{"compound": "rhombohedral Au1 In1 S2", "space_group": "R-3m, rhombohedral", "system": "-1% uniaxial strain parallel to [0001]", "method": "DFT-r2SCAN", "mean atomic volume [Å³/atom]": 23.8}
{"compound": "8H-ZnS", "space_group": "P63mc", "system": "-2.4% biaxial strain in the (11-20) plane", "experiment": "unstrained ZnS (8-layer polytype, P63mc): volume = 19.71 Å³/atom (diffraction)", "method": "Stillinger-Weber (force field)", "mean atomic volume [Å³/atom]": 19.4}
{"compound": "tetragonal Ba3 In1 Sr4", "space_group": "P4/mmm, tetragonal", "method": "DFT-r2SCAN", "mean atomic volume [Å³/atom]": 54.0}
{"compound": "orthorhombic Cu2 Pb1 S4 Zn1", "space_group": "Ama2, orthorhombic", "method": "DFT-PBEsol", "mean atomic volume [Å³/atom]": 20.2}
{"compound": "C14H24CuN2O10S4", "space_group": "P-1", "method": "r2SCAN+rVV10", "mean atomic volume [Å³/atom]": 9.7}
{"compound": "NaCrF4", "space_group": "P21/c", "experiment": "volume = 12.66 Å³/atom (diffraction)", "method": "r2SCAN+U", "mean atomic volume [Å³/atom]": 12.4}
{"compound": "monoclinic P1 Pa4 S1 Se2", "space_group": "P2/m, monoclinic", "method": "DFT-r2SCAN", "mean atomic volume [Å³/atom]": 22.7}
{"compound": "tetragonal Ag1 Ca1 Ga3", "space_group": "I-4m2, tetragonal", "method": "PET-MAD-S 1.6 (machine-learned potential)", "mean atomic volume [Å³/atom]": 19.8}
{"compound": "trigonal Al1 N3 Sc2", "space_group": "P-3m1, trigonal", "system": "biaxial ε∥ = -1%, (0001) plane", "method": "DFT-PBEsol", "mean atomic volume [Å³/atom]": 10.0}
{"compound": "PdCu", "space_group": "P-6m2", "experiment": "PdCu (Pm-3m): volume = 13.34 Å³/atom (diffraction)", "method": "CHGNet 0.3.0 (machine-learned potential)", "mean atomic volume [Å³/atom]": 13.8}
{"compound": "ilmenite CoTiO3", "experiment": "volume = 10.31 Å³/atom (diffraction)", "method": "DFT (LDA)", "mean atomic volume [Å³/atom]": 9.0}
{"compound": "orthorhombic C6H14Cl4N4", "space_group": "Pnnm, orthorhombic", "experiment": "volume = 10.22 Å³/atom (150 K, diffraction)", "method": "r2SCAN+rVV10", "mean atomic volume [Å³/atom]": 10.0}
{"compound": "orthorhombic Cd5 Cu1", "space_group": "Cmmm, orthorhombic", "system": "pressure: 2 GPa", "method": "DFT-r2SCAN", "mean atomic volume [Å³/atom]": 19.1}
{"compound": "Mg16CdAl12", "space_group": "I-43m", "method": "DFT-r2SCAN", "mean atomic volume [Å³/atom]": 19.7}
{"compound": "rhombohedral As1 I1 Sr2", "space_group": "R-3m, rhombohedral", "method": "DFT-HSE06", "mean atomic volume [Å³/atom]": 36.3}
{"compound": "orthorhombic Co2 Pd1 Sb2", "space_group": "Immm, orthorhombic", "method": "DFT-r2SCAN", "mean atomic volume [Å³/atom]": 19.1}
{"compound": "trigonal Pt1 S6 Zr2", "space_group": "P-3m1, trigonal", "system": "+1% uniaxial strain parallel to [1-100]", "method": "r2SCAN+D3(BJ)", "mean atomic volume [Å³/atom]": 21.4}
{"compound": "chalcostibite CuSbS2", "space_group": "Pnma", "system": "+3% uniaxial strain along [100]", "experiment": "unstrained CuSbS2 (Pnma): volume = 20.69 Å³/atom (diffraction)", "method": "PET-MAD-S 1.6 (machine-learned potential)", "mean atomic volume [Å³/atom]": 21.4}
{"compound": "monoclinic Br1 H1 O1 Rb2", "space_group": "P21/m, monoclinic", "method": "r2SCAN+rVV10", "mean atomic volume [Å³/atom]": 25.5}
{"compound": "cubic Fe4 Ga1 Ti1", "space_group": "F-43m, cubic", "method": "DFT-r2SCAN", "mean atomic volume [Å³/atom]": 12.8}
{"compound": "monoclinic Al2 As1 In2 P1 Sb2", "space_group": "Cm, monoclinic", "method": "DFT-PBEsol", "mean atomic volume [Å³/atom]": 27.7}
{"compound": "FePoBr6", "space_group": "P-1", "method": "r2SCAN+U+rVV10", "mean atomic volume [Å³/atom]": 32.0}
{"compound": "3R-WS2", "experiment": "volume = 17.74 Å³/atom (diffraction)", "method": "GFN1-xTB (tight binding)", "remark": "doubtful: it relaxed to a cell whose proportions differ from the given one's by over 8%", "mean atomic volume [Å³/atom]": 16.9}
{"compound": "monoclinic Au1 Cl2 K1", "space_group": "C2/m, monoclinic", "method": "DFT-PBEsol", "mean atomic volume [Å³/atom]": 37.6}
{"compound": "tetragonal Ag1 Ca1 N1", "space_group": "P42/mmc, tetragonal", "method": "DFT-PBEsol", "mean atomic volume [Å³/atom]": 17.0}
{"compound": "cubic Br6 K1 V1", "space_group": "F-43m, cubic", "method": "DFT-r2SCAN", "mean atomic volume [Å³/atom]": 33.8}
{"compound": "rhombohedral Dy6 O12 Te1", "space_group": "R-3, rhombohedral", "method": "DFT-r2SCAN", "mean atomic volume [Å³/atom]": 13.5}
{"compound": "CdCl2", "space_group": "R-3m", "method": "HSE06+D3(BJ)", "mean atomic volume [Å³/atom]": 24.3}
{"compound": "cubic Cu1 Ni4 Sc1", "space_group": "F-43m, cubic", "method": "DFT-r2SCAN", "mean atomic volume [Å³/atom]": 12.3}
{"compound": "BaAl2C2", "space_group": "P-3m1", "method": "PET-OMAD-S (machine-learned potential)", "mean atomic volume [Å³/atom]": 15.1}
{"compound": "Ruddlesden–Popper Sr3Ti2O7", "space_group": "I4/mmm, tetragonal", "system": "biaxial ε∥ = -3%, (110) plane", "experiment": "unstrained Sr3Ti2O7 (I4/mmm): volume = 12.92 Å³/atom (diffraction)", "method": "rigid-ion Morse (force field)", "mean atomic volume [Å³/atom]": 12.6}
{"compound": "tetragonal As1 Cu1 O4", "space_group": "I-4, tetragonal", "method": "PET-MAD-S 1.6 (machine-learned potential)", "mean atomic volume [Å³/atom]": 13.0}